First-principles data

Calculations on C<sub>2</sub>MoTa<sub>2</sub>V (space group P3m1) with DFT-PBEsol yield an elastic constant C33 of 479.8 GPa, an elastic constant C44 of 106.7 GPa, a Drude plasma energy (mean over directions) of 4.075 eV, a Drude plasma energy (in the basal plane) of 3.967 eV, a Drude plasma energy (along c) of 4.285 eV and a resistivity times mean free path, ρλ (mean over directions) of 13.55 10⁻¹⁶ Ω m². Calculations on zircon-type LuVO4 (space group I41/amd) with DFT-PBEsol yield an elastic constant C33 of 317.4 GPa, an elastic constant C44 of 46.51 GPa, a Poisson's ratio (Hill average) of 0.334, a longitudinal speed of sound in a polycrystal of 5.907 km/s, a transverse speed of sound in a polycrystal of 2.946 km/s and an elastic Debye temperature of 421.9 K. With DFT-PBEsol, we obtain for ScAlN2 (space group R-3m) (-0.8% biaxial strain in the (0001) plane) an elastic constant C33 of 534.4 GPa, an elastic constant C44 of 152.0 GPa, an energy relative to the unstrained cell of 2.300 meV/atom, a mean in-plane stress, positive in tension of -4.695 GPa, a Poisson's ratio (Hill average) of 0.217 and a longitudinal speed of sound in a polycrystal of 10.48 km/s. Calculations on α-LiFeO2-type lithium indium oxide with DFT-PBEsol yield an elastic constant C33 of 91.12 GPa, an elastic constant C44 of 71.41 GPa, a Poisson's ratio (Hill average) of 0.264, a longitudinal speed of sound in a polycrystal of 5.510 km/s, a transverse speed of sound in a polycrystal of 3.118 km/s and an elastic Debye temperature of 466.7 K. Calculations on Al<sub>2</sub>GaN<sub>4</sub>Sc (space group R-3m) with DFT-PBEsol yield an elastic constant C33 of 550.1 GPa, an elastic constant C44 of 146.9 GPa, a Poisson's ratio (Hill average) of 0.214, a longitudinal speed of sound in a polycrystal of 9.621 km/s, a transverse speed of sound in a polycrystal of 5.802 km/s and an elastic Debye temperature of 907.8 K. Calculations on AlCMoNb (space group P-6m2) with DFT-PBEsol yield an elastic constant C33 of 322.0 GPa, an elastic constant C44 of 149.9 GPa, a Poisson's ratio (Hill average) of 0.231, a longitudinal speed of sound in a polycrystal of 7.262 km/s, a transverse speed of sound in a polycrystal of 4.294 km/s and an elastic Debye temperature of 592.0 K. Calculations on AlGaP<sub>2</sub> (space group P3m1) ([0001] axis strained uniaxially by -1%) with DFT-PBEsol yield an elastic constant C33 of 183.5 GPa, an elastic constant C44 of 38.71 GPa, an energy relative to the unstrained cell of 1.061 meV/atom, a uniaxial stress, positive in tension of -1.661 GPa, a Poisson's ratio (Hill average) of 0.271 and a longitudinal speed of sound in a polycrystal of 6.809 km/s. With DFT-PBEsol, we obtain for IrLaSi<sub>3</sub> (space group I4mm) an elastic constant C33 of 234.8 GPa, an elastic constant C44 of 75.10 GPa, a Poisson's ratio (Hill average) of 0.275, a longitudinal speed of sound in a polycrystal of 5.440 km/s, a transverse speed of sound in a polycrystal of 3.033 km/s and an elastic Debye temperature of 385.2 K. Measurements on IrLaSi3 (I4mm) find a Debye temperature of 385 K (BaNiSn3-type tetragonal, ceramic, calorimetric, low-temperature heat capacity fit).